We ran r2SCAN with HSE06 band edges on interstitial O in ScIn(BO3)2 (space group R-3) and found that its unpaired electron number in the q = +2 state is 0.00, its unpaired electron number in the q = +1 state is 1, its unpaired electron number in the q = 0 state is 0.00 and its unpaired electron number in the q = -2 state is 0.00.

Experimentally, undoped Sr2SnO4 (Cmce) has an optical gap of 4.6 eV (roughly, at an unstated temperature, by optical absorption). When Ga substituting for Sn in Sr2SnO4 (space group Cmce) (1 in 4) is calculated with HSE06, the computed largest eigenvalue gap in the neighborhood of the Fermi level is 3.906 eV, the computed ε(lowest unoccupied) − ε(highest occupied) is 0.563 eV, the net μ_spin per cell is 1 μB and the max. atomic spin moment m_s is 0.324 μB.

We ran r²SCAN on orthorhombic Au4BaSi2 (space group Cmmm) (remark: metallic, and in good metals electrons carry most of the heat) and found that its ratio of bulk modulus to shear modulus is 2.34, its speed of longitudinal sound waves is 3.26 km/s, its speed of sound (transverse waves) is 1.70 km/s, its average acoustic velocity is 1.90 km/s, its Debye temperature is 207 K and its minimum lattice thermal conductivity is 0.50 W m⁻¹ K⁻¹.

We ran GGA-PBEsol on CuAu-type GaInAs2 and found that its Voigt–Reuss–Hill shear modulus is 32.72 GPa, its isotropic Young's modulus in the Voigt–Reuss–Hill (VRH) scheme is 83.38 GPa, its elastic constant C11 is 110.3 GPa, its elastic constant C12 is 26.20 GPa, its elastic constant C13 is 46.85 GPa and its elastic constant C33 is 92.76 GPa.